Calculated properties

Compound, Space group, System, experiment, Theory, Remark, Result
La3Al15Zr5O37, Cc, -, -, HSE06 hybrid DFT, -, V/N 11.1 Å³/atom
SbAs₃Te₆, P2₁/m, -, -, r2SCAN+rVV10, -, V/N 31.3 Å³/atom
MgCd₄Te₅, R3m, uniaxially strained by +2.25% along [1-100], -, HSE06 hybrid DFT, -, V/N 35.3 Å³/atom
SrRh₂InSi, P4/nmm, -, -, r2SCAN meta-GGA, -, Sr-site Vzz 3.80 ×10²¹ V/m²; EFG asymmetry parameter η at the Sr site 0.00; abs(CQ) for Sr 28.0 MHz; highest-frequency Sr NQR line 4.67 MHz; In-site Vzz -3.67 ×10²¹ V/m²; EFG asymmetry parameter η at the In site 0.00
MgRuSb, F-43m, (331)-oriented surface, -, r2SCAN meta-GGA, -, surface energy γ 1.07 J/m2
Ta₄GaC₂S, P-6m2, -, -, r2SCAN meta-GGA, "metallic, and in good metals electrons carry most of the heat", ratio of bulk modulus to shear modulus 1.85; speed of longitudinal sound waves 5.32 km s⁻¹; sound velocity vT (shear mode) 2.98 km s⁻¹; mean sound velocity vm 3.32 km s⁻¹; θD 411 K; minimum lattice thermal conductivity κ_min 1.1 W/m-K
Ba3GaN3, P63/m, -, -, "AMSET without the carriers' screening of phonons (r2SCAN's bands fitted to HSE06's, with spin-orbit coupling)", -, "relative contribution of polar optical phonons to hole scattering in the pure crystal at 900 K 98 %; ratio of the maximum p-type power factor along the best axis to the worst-axis power factor at the same carrier concentration (AMSET, 900 K) 14.3; AMSET best-axis power factor S²σ at optimal hole doping at 900 K 17.7 μW/(cm K²); AMSET-predicted p-type electrical conductivity at a carrier density of 10¹⁹ cm⁻³ and T = 900 K 3 S/cm; AMSET carrier mobility at a p-type doping level of 10¹⁹ cm⁻³ and T = 900 K 2 cm2/V·s"
ZrTe₅ (zirconium pentatelluride), Cm, free carriers (electrons), -, r2SCAN with spin–orbit coupling, "The undoped crystal's own electrons and holes change the coefficient by 10 μV/K or more up to 10¹⁸ per cm³ at 300 K, up to 10¹⁹ at 600 K and up to 10²⁰ at 900 K, and the second set's often at heavier doping and lower temperature too. Those values, of which some even have their sign reversed, hang on the gap, and on giving electrons and holes the same relaxation time. r2SCAN usually makes a gap too narrow. HSE06 gives these bands a gap of 0.29 eV", thermoelectric power (TEP) at 900 K with doping of 1e+18 per cubic centimetre 3 uV/K; thermoelectric power (TEP) at 900 K with doping of 1e+19 per cubic centimetre -43 uV/K; thermoelectric power (TEP) at 900 K with doping of 1e+20 per cubic centimetre -215 uV/K; thermoelectric power (TEP) at 900 K with doping of 1e+21 per cubic centimetre -114 uV/K
tetragonal niobium arsenide (101) on top of tetragonal boron phosphate (100), -, -, -, r2SCAN+rVV10 with HSE06 band edges, this method failed a lab check: a barrier's change between two metals on one substrate, n-type SBH 3.13 eV; p-type SBH 6.50 eV
AgAlTe₂ (silver aluminum telluride), I-42d, "under biaxial strain of +1.6% in the (110) plane, other dimensions fixed", unstrained AgAlTe2 (I-42d): band gap 2.35 eV, HISS+SOC, -, theoretical lowest direct bandgap 2.106 eV
Ba2Ir3O8, C2/m, -, -, r2SCAN meta-GGA, "may be too low, without LO-TO splitting", maximum phonon wavenumber 645 cm⁻¹
gamma-germanium telluride, -, "under biaxial strain of +3% in the (001) plane, other dimensions fixed", "unstrained GeTe (rhombohedral, R3m): highest zone-centre phonon 122 cm⁻¹ (A1 mode, Raman)", r2SCAN+rVV10, without LO-TO splitting, highest-frequency Γ mode without LO–TO splitting 169 cm⁻¹
glassy Ge₄₆Se₃₁S₁₂As₁₁, -, -, -, r2SCAN+rVV10, a learned potential made the glass, harmonic lattice specific heat CV at 100 K 0.232 kJ/(kg K); harmonic lattice specific heat CV at 150 K 0.285 kJ/(kg K); harmonic lattice specific heat CV at 200 K 0.312 kJ/(kg K); harmonic lattice specific heat CV at 250 K 0.326 kJ/(kg K); harmonic lattice specific heat CV at room temperature 0.335 kJ/(kg K); harmonic lattice specific heat CV at 400 K 0.344 kJ/(kg K)
Ba₂CaRuO₆, Fm-3m, -, -, SevenNet-0 (machine-learned potential), not the ground state, Voigt–Reuss–Hill shear modulus 48.83 GPa; aggregate Young's modulus Y (VRH) 126.2 GPa; elastic stiffness coefficient c11 183.4 GPa; elastic stiffness coefficient c12 60.02 GPa; elastic stiffness coefficient c44 41.74 GPa; Poisson's ratio from the Hill-averaged bulk and shear moduli 0.292
CuHg₂AlTe₄, Pmn2₁, "Cu(Hg), in the growth environment that most promotes this defect", -, r2SCAN+rVV10 with HSE06 band edges, -, charge-state 0 formation energy (EF at the VB maximum) 0.43 eV; charge-state -1 formation energy (EF at the VB maximum) 0.46 eV
Na₃Br₂Cl, Immm, -, -, r2SCAN+rVV10, -, shear modulus μ 15.5 GPa; Young modulus 38.8 GPa; transverse contraction ratio 0.25; density ρ 3.01 g/cm3; bulk modulus 25.7 GPa; elastic anisotropy index Aᵁ 0.53
Mg₅CdS₆, C2/m, Mg(Cd), -, DD-RSH-CAM, further charges may be stable, (+2/0) CTL above the VBM 0.23 eV; (+2/0) CTL below the CBM 3.45 eV
Ba₆Bi₂SbAs, P2₁/c, -, -, r2SCAN+rVV10, -, per-atom electron population of the occupied As(4p) states 5.0; centre of gravity of the occupied As 4p states with respect to the top of the valence band -0.80 eV
TiSiGe, Amm2, +1.5% (010) biaxial strain, -, MGGAC, -, electronic DOS in a window of about ±0.2 eV centered on the Fermi energy 0.240 states/eV per atom
SrTiN₂, P4/nmm, -, -, r2SCAN meta-GGA, without LO-TO splitting, highest-frequency Γ mode without LO–TO splitting 824 cm⁻¹
Cs2NaAsBr6, Fm-3m, -, -, r2SCAN+rVV10, -, Cs-site Vzz 0.00 ×10²¹ V/m²; Na-site Vzz 0.00 ×10²¹ V/m²; As-site Vzz 0.00 ×10²¹ V/m²; Br-site Vzz 30.6 ×10²¹ V/m²; EFG asymmetry parameter η at the Br site 0.00; abs(CQ) for Br 228 MHz
LiNbO₂ (lithium niobite), R3m, "C(O), Wyckoff position 3a at (0, 0, 0.59), chemical potentials most favourable to the defect", -, r2SCAN with HSE06 band edges, -, defect formation energy E^f for a mid-gap Fermi level 1.91 eV
HgBeS₂, I-42d, free carriers (electrons), -, r2SCAN with spin–orbit coupling, -, thermoelectric power (TEP) at 600 K with doping of 1e+18 per cubic centimetre -411 uV/K; thermoelectric power (TEP) at 600 K with doping of 1e+19 per cubic centimetre -221 uV/K; thermoelectric power (TEP) at 600 K with doping of 1e+20 per cubic centimetre -79 uV/K
Ca₂Al, Pnma, -, -, r2SCAN meta-GGA, -, mean Bader charge on calcium atoms 1.24 e; mean Bader charge on aluminum atoms -2.47 e